DFT results

DFT-r2SCAN gives TlSc(SO4)2 (P-3m1) a band gap pressure coefficient of 18.0 meV/GPa, a calculated volume deformation potential of the band gap a_V of -0.51 eV, a calculated direct band gap deformation potential ∂E_g,dir/∂ln V of -0.67 eV and a B of 28.3 GPa. a thermal average over PBEsol's bands (fitted to HSE06's, with spin-orbit coupling) gives S2TlY (R-3m, No. 166) (carriers: electrons) an electron conductivity mass m*_c from the HSE06 band structure of 0.939 m₀. DFT-r2SCAN predicts that F3Rb (P212121, No. 19) has a volume per atom of 18 Å³ per atom. MS-PBEl predicts that a 2D sheet of Mo2S6Ta has a vacuum work function of 5.8 eV. DFT-r2SCAN gives CuEr2Ge4O12 (P-1, No. 2) a volume per atom of 13 Å³ per atom. Experiment gives it a volume of 13.07 Å³/atom (diffraction). r2SCAN+rVV10 predicts that the silver(001)/nickel monosilicide (111) interface has an interface separation energy of 2.14 J m-2, a work of adhesion (limited to the metal's work of cohesion) of 2.14 J m-2, a contact angle (CA) of 49 ° and a film–substrate separation of 1.74 Å. r2SCAN + SOC predicts that hole carriers in Bi2O2Se (C2/c, No. 15) (remark: The undoped crystal's own electrons and holes change the coefficient by 10 μV/K or more up to 10¹⁸ per cm³ at 900 K, and the second set's often at heavier doping and lower temperature too. Those values hang on the gap, and on giving electrons and holes the same relaxation time. r2SCAN usually makes a gap too narrow. HSE06 gives these bands a gap of 1.41 eV) has a maximum PF/τ at room temperature of 30 ×10¹⁰ W/(m K² s), a maximum PF/τ at 600 K of 52 ×10¹⁰ W/(m K² s) and a maximum PF/τ at 900 K of 62 ×10¹⁰ W/(m K² s). r2SCAN with HSE06 band edges gives a nitrogen dopant on a sulfur site (N_S) in FHfKS2 (P21/m, No. 11) (at (0.68, 0.25, 0.97), Wyckoff 2e, for the growth condition that minimizes the defect's E_f) (remark: further charges may be stable) a defect formation energy ΔH_D,q (q = 0, E_F = E_V) of 2.16 eV and a defect formation energy ΔH_D,q (q = -1, E_F = E_V) of 2.75 eV. DFT-HSE06 gives As2Ga2InP (Cm, No. 8) (remark: doubtful: it includes the strain energy of another functional's geometry) a formation energy per atom of -0.4 eV atom⁻¹. r2SCAN+rVV10 with HSE06 band edges predicts that the tetragonal tin(100)/tetragonal AlInP2(100) [zincblende (110)] interface (remark: this method failed a lab check: a barrier's change between two metals on one substrate) has an electron barrier height of 1.04 eV and a hole barrier height of 1.15 eV. r2SCAN+rVV10 predicts that Ba2O8Zr3 (C2/m, No. 12) has a calculated minimum direct band gap of 4.588 eV. DFT-r2SCAN predicts that In2Ir3Mg (P4/mmm, No. 123) has a real dielectric function ε_1(633 nm) of -1.9 and an imaginary relative permittivity (2nk) at 633 nm of 18. DFT-r2SCAN gives Be3SiTi2 (P63/mmc, No. 194) a volume per atom of 12 Å³ per atom. TASK gives Li4P3YZn (R3m, No. 160) a TASK-calculated energy separation between the lowest direct gap and the fundamental gap of 0.88 eV. DFT-r2SCAN predicts that a neutral Mo vacancy in WMoGe2Si2 (Amm2) (36-atom cell) has an average outward displacement of the defect's nearest neighbors of -0.045 Å and a maximum change in position of a host atom of 0.199 Å. DFT-r2SCAN predicts that Ba3C3N3Rh (P63/m, No. 176) (temp. 300 K) has a median heat-carrier speed of 1.8 km/s.